DFT results

KMnF3 (potassium manganese fluoride) (space group Imma)
functional: r2SCAN+U
largest local spin moment inside an integration sphere: 4.24 μ_B
avg. spin splitting (VBM − 1 eV to VBM): 0.001 eV
average spin splitting in the lowest 1 eV of unoccupied states: 0.002 eV
min E(other magnetic orders) − min E(altermagnetic orders): 9.3 meV per magnetic atom
lab value: KMnF3 (Pnma): ordered moment 4.8 μB (for Mn, 10 K, neutron powder diffraction)

RhAg3F8 (space group C222)
functional: DFT-r2SCAN
largest local spin moment inside an integration sphere: 0.42 μ_B

Na2CuPt2O6 (space group C2/m)
functional: r2SCAN+U
largest local spin moment inside an integration sphere: 0.70 μ_B

NpPa6N12 (space group R-3)
functional: DFT-r2SCAN
largest local spin moment inside an integration sphere: 1.11 μ_B

2H-VSe2 (space group P63/mmc)
functional: r2SCAN+rVV10
largest local spin moment inside an integration sphere: 1.05 μ_B

Ga6Rh5Fe (space group Immm)
functional: DFT-r2SCAN
largest local spin moment inside an integration sphere: 1.73 μ_B

A15 AuV3
functional: DFT-r2SCAN
largest local spin moment inside an integration sphere: 1.15 μ_B
min E(other magnetic orders) − min E(altermagnetic orders): -28 meV per magnetic atom

IrHfYO6 (space group P-31c)
functional: DFT-r2SCAN
largest local spin moment inside an integration sphere: 0.81 μ_B